DFT results

InNTi$_2$ MAX phase; PBEsol; resistivity from phonons at 300 K (in the basal plane) 32.09 μΩ cm; resistivity from phonons at 300 K (along c) 32.62 μΩ cm; electron-phonon coupling constant λ 0.419; electrons' mean free path at 300 K 7.792 nm
rock-salt SY (space group Fm$\bar{3}$m), +1.6% biaxial strain in the (001) plane; r²SCAN; resistivity from phonons at 300 K (in the basal plane) 36.68 μΩ cm; resistivity from phonons at 300 K (along c) 29.75 μΩ cm; electron-phonon coupling constant λ 0.929; electrons' mean free path at 300 K 3.092 nm
AlTi (space group P6$_3$/mmc); PBEsol; resistivity from phonons at 300 K (in the basal plane) 32.15 μΩ cm; resistivity from phonons at 300 K (along c) 61.24 μΩ cm; electron-phonon coupling constant λ 0.843; electrons' mean free path at 300 K 2.628 nm [measured: AlTi (P4/mmm): resistivity = 31 μΩ cm (295 K)]
B$_2$LaRh$_3$ (space group P6/mmm); PBEsol; resistivity from phonons at 300 K (in the basal plane) 59.72 μΩ cm; resistivity from phonons at 300 K (along c) 14.16 μΩ cm; electron-phonon coupling constant λ 0.751; electrons' mean free path at 300 K 5.139 nm [measured: electron–phonon coupling constant = 0.43 (hexagonal kagome-layered structure, by McMillan's formula, heat capacity with McMillan formula)]
Al$_2$NbTi (space group I4/mmm); r²SCAN; resistivity from phonons at 300 K (in the basal plane) 20.79 μΩ cm; resistivity from phonons at 300 K (along c) 21.14 μΩ cm; electron-phonon coupling constant λ 0.440; electrons' mean free path at 300 K 6.417 nm
hcp Mg (space group P6$_3$/mmc), at 4 GPa; r²SCAN; resistivity from phonons at 300 K (in the basal plane) 3.791 μΩ cm; resistivity from phonons at 300 K (along c) 3.345 μΩ cm; electron-phonon coupling constant λ 0.195; electrons' mean free path at 300 K 31.20 nm [measured: Mg (P63/mmc) at ambient pressure: electron–phonon coupling constant = 0.35 (recommended thermodynamic lambda); Mg (hcp, P63/mmc) at ambient pressure: resistivity = 4.48 μΩ cm (in the basal plane, 298 K); Mg (hexagonal, P63/mmc) at ambient pressure: resistivity = 3.8 μΩ cm (single crystal, along c, 298 K)]
HfZr2C3 (space group P-3m1); PBEsol; resistivity from phonons at 300 K (in the basal plane) 15.91 μΩ cm; resistivity from phonons at 300 K (along c) 15.46 μΩ cm; electron-phonon coupling constant λ 0.175; electrons' mean free path at 300 K 22.28 nm
rock-salt CTi (space group Fm$\bar{3}$m), -1% uniaxial strain along [111]; r²SCAN; resistivity from phonons at 300 K (in the basal plane) 11.88 μΩ cm; resistivity from phonons at 300 K (along c) 11.09 μΩ cm; electron-phonon coupling constant λ 0.205; electrons' mean free path at 300 K 23.27 nm [measured: unstrained CTi (Fm-3m): resistivity = 50 μΩ cm (293 K, density 4.5 g/cm3); unstrained CTi (NaCl type, Fm-3m): resistivity = 50 μΩ cm]
Pt2Cu (space group P-3m1); r²SCAN; resistivity from phonons at 300 K (in the basal plane) 6.134 μΩ cm; resistivity from phonons at 300 K (along c) 7.620 μΩ cm; electron-phonon coupling constant λ 0.292; electrons' mean free path at 300 K 10.87 nm
CSnTi$_2$ MAX phase (space group P6$_3$/mmc), +2% uniaxial strain along [0001], other dimensions held; PBEsol; resistivity from phonons at 300 K (in the basal plane) 12.02 μΩ cm; electron-phonon coupling constant λ 0.263; electrons' mean free path at 300 K 9.981 nm
C$_2$MoZr (space group P$\bar{6}$m2); r²SCAN; resistivity from phonons at 300 K (in the basal plane) 39.91 μΩ cm; resistivity from phonons at 300 K (along c) 22.04 μΩ cm; electron-phonon coupling constant λ 0.317; electrons' mean free path at 300 K 11.68 nm
alpha-CTa$_2$ (space group P$\bar{3}$m1); r²SCAN; resistivity from phonons at 300 K (in the basal plane) 15.25 μΩ cm; resistivity from phonons at 300 K (along c) 12.04 μΩ cm; electron-phonon coupling constant λ 0.195; electrons' mean free path at 300 K 17.71 nm [measured: resistivity = 49 μΩ cm (293 K)]
AlCu (space group P-6m2); PBEsol; resistivity from phonons at 300 K (in the basal plane) 7.951 μΩ cm; resistivity from phonons at 300 K (along c) 7.064 μΩ cm; electron-phonon coupling constant λ 0.246; electrons' mean free path at 300 K 19.00 nm [measured: AlCu (C2/m): resistivity = 8.7 μΩ cm (295 K)]
HfTaC2 (space group P4/mmm), 1 + 1 superlattice; r²SCAN; resistivity from phonons at 300 K (in the basal plane) 20.43 μΩ cm; resistivity from phonons at 300 K (along c) 14.44 μΩ cm; electron-phonon coupling constant λ 0.663; electrons' mean free path at 300 K 6.053 nm
HfTi2CN2 (space group P3m1); r²SCAN; resistivity from phonons at 300 K (in the basal plane) 25.62 μΩ cm; resistivity from phonons at 300 K (along c) 26.29 μΩ cm; electron-phonon coupling constant λ 0.723; electrons' mean free path at 300 K 3.992 nm
bcc W, -2% biaxial strain in the (001) plane; r²SCAN; resistivity from phonons at 300 K (in the basal plane) 4.776 μΩ cm; resistivity from phonons at 300 K (along c) 5.068 μΩ cm; electron-phonon coupling constant λ 0.276; electrons' mean free path at 300 K 18.96 nm [measured: unstrained W (Im-3m): resistivity = 5.5 μΩ cm (293 K), electron–phonon coupling constant = 0.28 (bulk value); unstrained W (bcc, Im-3m): resistivity = 5.3 μΩ cm (296 K)]